When KAgO in P4/nmm is calculated with HSE06, the formation energy is -0.42 eV per atom. When Rb3Pd2F7 in I4/mmm is calculated with r²SCAN, the electron mass (in the ab plane) is 2.8 m_e. When the (103) surface of GdPd2Si2 in I4/mmm is calculated with r²SCAN, the surface energy is 1.38 J/m². We ran r²SCAN+U on Ca3Cr2Ti3O12 in Ia-3d and found that its shear modulus is 69.1 GPa, its Young's modulus is 177 GPa, its Poisson ratio is 0.28, its density is 3.85 g/cm³, its hydrostatic bulk modulus is 132 GPa and its universal anisotropy index is 0.08. When CuHg2AlSe4 in I-4 (at 300 K) is calculated with r²SCAN+rVV10, the lattice thermal conductivity is 0.71 W/(m K), the isotopically pure lattice thermal conductivity is 0.71 W/(m K), the lattice thermal conductivity in 100 nm grains is 0.50 W/(m K), the lattice thermal diffusivity is 0.45 mm²/s, the isochoric heat capacity is 1.58 MJ/(m³ K) and the heat capacity weighted anharmonic linewidth percent of frequency is 5.4. We ran r²SCAN+rVV10 on C10H10AuCl5N2 in Ibam and found that its nearest neighbours (N–H) is 1.05 Å, its nearest neighbours (H–C) is 1.08 Å, its nearest neighbours (C–C) is 1.38 Å, its nearest neighbours (H–Cl) is 1.95 Å and its nearest neighbours (Au–Cl) is 2.30 Å. We ran r²SCAN on ScCoAl in Pnma and found that its field gradient Vzz (Sc) is 1.68 ×10²¹ V/m², its field gradient's asymmetry (Sc) is 0.72, its quadrupole coupling size (Sc) is 8.94 MHz, its highest NQR line (Sc) is 1.81 MHz, its field gradient Vzz (Co) is 3.00 ×10²¹ V/m² and its field gradient's asymmetry (Co) is 0.57. When the (0001) surface of Ga2SeS in P-3m1 (ending in Se over Ga, from the bulk band edges) is calculated with r²SCAN+rVV10, the surface ionization energy is 5.46 eV. When NiFe in R-3m is calculated with HSE06 (remark: doubtful: it includes the strain energy of another functional's geometry), the energy relative to the P42/mmc structure is 169.9 meV/atom. When N on O's site in BaBiSbO6 in P-31c is calculated with r²SCAN with HSE06 band edges, the unpaired electrons (charge +3) is 0.00, the unpaired electrons (charge +2) is 1, the unpaired electrons (charge +1) is 2, the unpaired electrons (charge 0) is 1 and the unpaired electrons (charge -1) is 0.00. When TiNbSn2As2 in P4mm is calculated with HSE06, the formation energy is -0.24 eV per atom. We ran r²SCAN+rVV10 with HSE06 band edges on trigonal SrMg2As2(0001) on an orthorhombic BaTiO3(010) substrate and found that its valence offset (film less substrate) is 3.09 eV and its conduction offset (film less substrate) is 1.44 eV. When Rb3Mo2Cl9 in P6_3/mmc is calculated with HSE06, the computed band gap is 3.51 eV. When Na2C6O4Br2·4H2O in P-1 is calculated with r²SCAN+rVV10, the shear modulus is 12.0 GPa, the Young's modulus is 31.4 GPa, the Poisson ratio is 0.31, the density is 2.41 g/cm³, the hydrostatic bulk modulus is 23.9 GPa and the universal anisotropy index is 2.8. When n-type carriers in BiMg2AlO6 in R3 is calculated with r²SCAN+SOC, the Seebeck coefficient at 300 K (doping 1e+18 per cm³) is -391 μV/K, the Seebeck coefficient at 300 K (doping 1e+19 per cm³) is -202 μV/K and the Seebeck coefficient at 300 K (doping 1e+20 per cm³) is -65 μV/K. When NiIn4Ag in P4/mmm (+1.5% biaxial strain in the (001) plane, other dimensions held) is calculated with GGA-PBEsol, the density of states within about 0.2 eV of the Fermi level is 0.418 states/eV per atom, the energy relative to the unstrained cell is 4.018 meV/atom and the mean in-plane stress, positive in tension is 2.176 GPa. When CuNi3O6 in Cmmm is calculated with HSE06, the computed band gap is 0.00 eV. When Sr2AcPaP4 in P2/m is calculated with r²SCAN+rVV10, the hole mass (at 18° from the normal to the ab plane) is 0.29 m_e, the hole mass (along b) is 0.75 m_e and the hole mass (at 18° from a) is 0.96 m_e. When Nb6FeAl in Pm-3 is calculated with r²SCAN, the density is 7.83 g/cm³, the energy above competing phases is 27 meV/atom, the cohesive energy is 5.97 eV/atom and the states at Fermi level is 0.76 per eV per atom. We ran r²SCAN+DMFT at 600 K with a fixed double counting on CaCu3Ru4O12 in Im-3 (double counting: fixed, kelvin: 600) and found that its magnetic ions' share of the states at the poorer edge of the gap by DMFT, taken as 0 if there is no gap or a wide band sets it is 0.00 %. When B2 IrAl in Pm-3m (-0.75% biaxial strain in the (111) plane) is calculated with GGA-PBEsol, the volume is 13.3 Å³ per atom. We ran GGA-PBEsol on IrAlCoCu in P3m1 and found that its volume is 12.6 Å³ per atom. We ran r²SCAN on weberite Ca2Sb2O7 and found that its bulk modulus is 156 GPa. Measurements on it find a bulk modulus of 154.6 GPa (295 K, high-pressure X-ray diffraction to 9.23 GPa). We ran r²SCAN shifted to the HSE06 gap on CsAgSiO3 in C2/m and found that its onset of direct absorption at 1 per μm is 4.29 eV, its computed onset above band gap is 0.65 eV, its onset of direct absorption at 10 per μm is 5.29 eV, its direct absorption at 589 nm is 0.00 per μm and its efficiency of an ideal solar cell 0.5 μm thick by direct absorption is 0.1 %.